First-principles data

Calculations on cubic Zr6CoCl15 in Im-3m, cubic with DFT (r2SCAN) yield a volume of 24.6 Å³ per atom. With DFT (r2SCAN), we obtain for MgAgIn2 in R-3m a volume of 21.9 Å³ per atom. With r²SCAN+U, we obtain for monoclinic PuCu2Ba3O9 in C2/m, monoclinic a volume of 13.9 Å³ per atom. With GFN1-xTB (tight binding), we obtain for SnGe in F-43m (at 1.5 GPa) a volume of 27.7 Å³ per atom. With DFT (r2SCAN), we obtain for tetragonal ordered W0.4Mo0.6 in I4/mmm, tetragonal a volume of 15.7 Å³ per atom. With hybrid DFT (HSE06), we obtain for Ba3SrIn4P4 in I4mm a volume of 32.3 Å³ per atom. Calculations on tetragonal Ag2Au5Ni in I4/mmm, tetragonal with SevenNet-0 (machine-learned potential) yield a volume of 17.2 Å³ per atom. With DFT (PBEsol), we obtain for Hg4SSe2Te in C2/m a volume of 23.3 Å³ per atom. Calculations on Rb2NaTlF6 in Fm-3m with DFT (r2SCAN) yield a volume of 17.0 Å³ per atom. Calculations on Y5AsS4 in Immm with DFT (r2SCAN) yield a volume of 21.8 Å³ per atom. Calculations on orthorhombic TiPoO4 in Pnna, orthorhombic with r²SCANh yield a volume of 12.1 Å³ per atom. Calculations on hexagonal SnZnHf4C2 in P-6m2, hexagonal with DFT (r2SCAN) yield a volume of 16.8 Å³ per atom. Calculations on cubic SnGaCu2 in Fm-3m, cubic with DFT (r2SCAN) yield a volume of 16.1 Å³ per atom. Calculations on Ir4SnSb3 in R3 with DFT (r2SCAN) yield a volume of 18.7 Å³ per atom. Calculations on triclinic GaAl7Sr2S14 in P1, triclinic with hybrid DFT (HSE06) yield a volume of 24.5 Å³ per atom. Calculations on orthorhombic ordered Ge0.25Si0.75O2 in Cmmm, orthorhombic with TM yield a volume of 8.2 Å³ per atom. Calculations on trigonal CdScCsF6 in P312, trigonal with PET-MAD-S 1.6 (machine-learned potential) yield a volume of 20.3 Å³ per atom. With HISS, we obtain for tetragonal Ga7PSb6 in I-4m2, tetragonal a volume of 27.0 Å³ per atom. Calculations on hexagonal AuLuGe in P6_3mc, hexagonal with DFT (r2SCAN) yield a volume of 19.9 Å³ per atom. As measured, it has a volume of 19.68 Å³/atom (diffraction). With PET-OMAD-S (machine-learned potential), we obtain for tetragonal ordered Cs0.5Na0.5Br in P4/nmm, tetragonal (+0.75% biaxial strain parallel to (001)) a volume of 38.0 Å³ per atom. With DFT (r2SCAN), we obtain for orthorhombic AlLa2N3 in Cmc2_1, orthorhombic (without spin polarization) a volume of 16.2 Å³ per atom. With r²SCAN+rVV10, we obtain for monoclinic In27Rb8Sb19 in C2, monoclinic a volume of 34.5 Å³ per atom. With DFT (r2SCAN), we obtain for Ba2LaTaO6 in C2/m (-2% biaxial strain in the (001) plane) a volume of 15.9 Å³ per atom. With r²SCAN+U+rVV10, we obtain for rhombohedral TiNa6Br8 in R-3m, rhombohedral a volume of 26.9 Å³ per atom.